First-principles data

r2SCAN+rVV10 predicts that tetragonal ordered Mg₀.₂₅Cd₀.₅Zn₀.₂₅Te (I-4) has a rate of change of the top mode's frequency with pressure of 10.2 cm-1/GPa, a mode gamma of the highest-energy phonon of 1.71, a lowest mode gamma of vibrations at 50 cm-1 or higher of -1.0 and a bulk modulus (K) of 44 GPa.

r²SCAN predicts that stannite Cu₂ZnSiSe₄ has a rate of change of the top mode's frequency with pressure of 6.0 cm-1/GPa, a mode gamma of the highest-energy phonon of 1.08, a lowest mode gamma of vibrations at 50 cm-1 or higher of -1.2 and a bulk modulus (K) of 72 GPa.

r2SCAN+rVV10 predicts that CdCl2-type CdBr2 (R-3m) has a rate of change of the top mode's frequency with pressure of 2.6 cm-1/GPa, a mode gamma of the highest-energy phonon of 0.30, a lowest mode gamma of vibrations at 50 cm-1 or higher of 0.3 and a bulk modulus (K) of 20 GPa.

r2SCAN+rVV10 gives rhombohedral As3 Sn4 (R-3m) a rate of change of the top mode's frequency with pressure of 2.0 cm-1/GPa, a mode gamma of the highest-energy phonon of 0.64, a lowest mode gamma of vibrations at 50 cm-1 or higher of 0.3 and a bulk modulus (K) of 55 GPa.

r²SCAN predicts that full-Heusler YPd₂Sn has a rate of change of the top mode's frequency with pressure of 2.8 cm-1/GPa, a mode gamma of the highest-energy phonon of 1.94, a lowest mode gamma of vibrations at 50 cm-1 or higher of 1.94 and a bulk modulus (K) of 119 GPa.

r²SCAN gives tetragonal Ge3 Ta5 (I4/mcm) a rate of change of the top mode's frequency with pressure of 2.6 cm-1/GPa, a mode gamma of the highest-energy phonon of 1.89, a lowest mode gamma of vibrations at 50 cm-1 or higher of 1.3 and a bulk modulus (K) of 208 GPa.

r²SCAN gives tetragonal ordered Ga₀.₅Al₀.₅P (P-4m2) a rate of change of the top mode's frequency with pressure of 6.6 cm-1/GPa, a mode gamma of the highest-energy phonon of 1.34, a lowest mode gamma of vibrations at 50 cm-1 or higher of -1.0 and a bulk modulus (K) of 89 GPa.

r²SCAN predicts that L21 Cu₂ZrAl has a rate of change of the top mode's frequency with pressure of 3.6 cm-1/GPa, a mode gamma of the highest-energy phonon of 1.88, a lowest mode gamma of vibrations at 50 cm-1 or higher of 1.88 and a bulk modulus (K) of 141 GPa.

r²SCAN predicts that orthorhombic Ru₂Si₃ has a rate of change of the top mode's frequency with pressure of 3.6 cm-1/GPa, a mode gamma of the highest-energy phonon of 1.52, a lowest mode gamma of vibrations at 50 cm-1 or higher of -2.6 and a bulk modulus (K) of 216 GPa.

r²SCAN gives YSc2N3 (Immm) a rate of change of the top mode's frequency with pressure of 3.4 cm-1/GPa, a mode gamma of the highest-energy phonon of 1.20, a lowest mode gamma of vibrations at 50 cm-1 or higher of 0.71 and a bulk modulus (K) of 194 GPa.

As measured, Hf1 Te3 (P21/m) has a bulk modulus of 45.3 GPa (295 K, high-pressure synchrotron powder diffraction). r2SCAN+rVV10 predicts that monoclinic Hf1 Te3 (P2₁/m) has a rate of change of the top mode's frequency with pressure of 2.7 cm-1/GPa, a mode gamma of the highest-energy phonon of 0.50, a lowest mode gamma of vibrations at 50 cm-1 or higher of 0.4 and a bulk modulus (K) of 33 GPa.

r²SCAN predicts that tetragonal As1 Cr1 Fe1 O3 Sr2 (P4/nmm) (remark: In frozen waves, with the same functional and other k-points, the mode nearest to the one at 133 cm⁻¹ lies at 148, so that frequency is doubtful; In frozen waves, with the same functional and other k-points, the mode nearest to the one at 262 cm⁻¹ lies at 252, so that frequency is doubtful) has a rate of change of the top mode's frequency with pressure of 3.4 cm-1/GPa, a mode gamma of the highest-energy phonon of 0.48, a lowest mode gamma of vibrations at 50 cm-1 or higher of 0.35 and a bulk modulus (K) of 94 GPa.

r2SCAN+rVV10 predicts that hexagonal antiperovskite Ba₃SbN has a rate of change of the top mode's frequency with pressure of 8.3 cm-1/GPa, a mode gamma of the highest-energy phonon of 0.57, a lowest mode gamma of vibrations at 50 cm-1 or higher of 0.44 and a bulk modulus (K) of 31 GPa.

r²SCAN gives TmRhIn (P-62m) a rate of change of the top mode's frequency with pressure of 3.1 cm-1/GPa, a mode gamma of the highest-energy phonon of 1.79, a lowest mode gamma of vibrations at 50 cm-1 or higher of 0.3 and a bulk modulus (K) of 109 GPa.

r²SCAN gives orthorhombic ordered Sn₀.₈₇₅Ge₀.₁₂₅O₂ (Immm) a rate of change of the top mode's frequency with pressure of 6.1 cm-1/GPa, a mode gamma of the highest-energy phonon of 1.59, a lowest mode gamma of vibrations at 50 cm-1 or higher of -6.0 and a bulk modulus (K) of 206 GPa.

r²SCAN predicts that La3GaO6 (Cmc21) has a rate of change of the top mode's frequency with pressure of 4.0 cm-1/GPa, a mode gamma of the highest-energy phonon of 0.76, a lowest mode gamma of vibrations at 50 cm-1 or higher of 0.2 and a bulk modulus (K) of 123 GPa.

r2SCAN+rVV10 gives monoclinic N2 O6 Pd1 (P2₁/c) a rate of change of the top mode's frequency with pressure of -1.0 cm-1/GPa, a mode gamma of the highest-energy phonon of -0.02, a lowest mode gamma of vibrations at 50 cm-1 or higher of -0.06 and a bulk modulus (K) of 27 GPa.

r2SCAN+U predicts that cubic Cs2 F6 Mn1 (Fm-3m) has a rate of change of the top mode's frequency with pressure of 3.4 cm-1/GPa, a mode gamma of the highest-energy phonon of 0.10, a lowest mode gamma of vibrations at 50 cm-1 or higher of 0.1 and a bulk modulus (K) of 19 GPa.

r2SCAN+U gives beta-VO(SO₄) (Pnma) a rate of change of the top mode's frequency with pressure of 2.3 cm-1/GPa, a mode gamma of the highest-energy phonon of 0.10, a lowest mode gamma of vibrations at 50 cm-1 or higher of -4.6 and a bulk modulus (K) of 53 GPa.

r²SCAN gives rhombohedral Al2 B2 O7 Sr1 (R-3c) a rate of change of the top mode's frequency with pressure of 7.8 cm-1/GPa, a mode gamma of the highest-energy phonon of 0.62, a lowest mode gamma of vibrations at 50 cm-1 or higher of -27.4 and a bulk modulus (K) of 103 GPa.

r2SCAN+rVV10 predicts that rhombohedral Pt1 Se2 (R-3m) has a rate of change of the top mode's frequency with pressure of 2.0 cm-1/GPa, a mode gamma of the highest-energy phonon of 0.23, a lowest mode gamma of vibrations at 50 cm-1 or higher of 0.07 and a bulk modulus (K) of 28 GPa.

r²SCAN gives YScO3 (Ibca) a rate of change of the top mode's frequency with pressure of 5.1 cm-1/GPa, a mode gamma of the highest-energy phonon of 1.29, a lowest mode gamma of vibrations at 50 cm-1 or higher of -0.3 and a bulk modulus (K) of 162 GPa.

r2SCAN+rVV10 gives orthorhombic ordered Mg₀.₅Hg₀.₅Se (Pmn2₁) a rate of change of the top mode's frequency with pressure of 7.5 cm-1/GPa, a mode gamma of the highest-energy phonon of 1.28, a lowest mode gamma of vibrations at 50 cm-1 or higher of -2.1 and a bulk modulus (K) of 51 GPa.

r²SCAN predicts that orthorhombic SrBi₂Ta₂O₉ (Cmc2₁) has a rate of change of the top mode's frequency with pressure of 7.8 cm-1/GPa, a mode gamma of the highest-energy phonon of 0.70 and a bulk modulus (K) of 83 GPa.

Experimentally, BiFeO3 (R3c) has a bulk modulus of 100 GPa (powder, synchrotron XRD in a diamond anvil cell at room temperature). r2SCAN+U gives BiFeO3 (R3m) a rate of change of the top mode's frequency with pressure of 6.1 cm-1/GPa, a mode gamma of the highest-energy phonon of 1.00, a lowest mode gamma of vibrations at 50 cm-1 or higher of -0.9 and a bulk modulus (K) of 101 GPa.

r2SCAN+rVV10 gives Rb2MnTe2 (Ibam) a rate of change of the top mode's frequency with pressure of 8.4 cm-1/GPa, a mode gamma of the highest-energy phonon of 0.84, a lowest mode gamma of vibrations at 50 cm-1 or higher of -0.2 and a bulk modulus (K) of 19 GPa.

r²SCAN gives tetragonal Co3 Pd5 (P4/mmm) a rate of change of the top mode's frequency with pressure of 3.0 cm-1/GPa, a mode gamma of the highest-energy phonon of 2.21, a lowest mode gamma of vibrations at 50 cm-1 or higher of 2.1 and a bulk modulus (K) of 178 GPa.

r²SCAN gives M'-YTaO₄ (P2/c) a rate of change of the top mode's frequency with pressure of 3.2 cm-1/GPa, a mode gamma of the highest-energy phonon of 0.59, a lowest mode gamma of vibrations at 50 cm-1 or higher of -0.72 and a bulk modulus (K) of 150 GPa.

r²SCAN gives hexagonal Al1 C2 Cr3 (P6₃/mmc) a rate of change of the top mode's frequency with pressure of 3.5 cm-1/GPa, a mode gamma of the highest-energy phonon of 0.81, a lowest mode gamma of vibrations at 50 cm-1 or higher of 0.58 and a bulk modulus (K) of 152 GPa.

r²SCAN gives tetragonal Be1 Cu2 Ge1 Se4 (I-42m) a rate of change of the top mode's frequency with pressure of 11.6 cm-1/GPa, a mode gamma of the highest-energy phonon of 1.68, a lowest mode gamma of vibrations at 50 cm-1 or higher of -0.8 and a bulk modulus (K) of 72 GPa.

r²SCAN predicts that AuCu3-type ScPd₃ has a rate of change of the top mode's frequency with pressure of 3.6 cm-1/GPa, a mode gamma of the highest-energy phonon of 2.79, a lowest mode gamma of vibrations at 50 cm-1 or higher of 2.4 and a bulk modulus (K) of 159 GPa.

In experiments on NbSi2 (P6222), the bulk modulus is 191.5 GPa (single crystal, resonant ultrasound spectroscopy). r²SCAN gives C40 NbSi2 (P6222) a rate of change of the top mode's frequency with pressure of 3.2 cm-1/GPa, a mode gamma of the highest-energy phonon of 1.46, a lowest mode gamma of vibrations at 50 cm-1 or higher of 0.4 and a bulk modulus (K) of 182 GPa.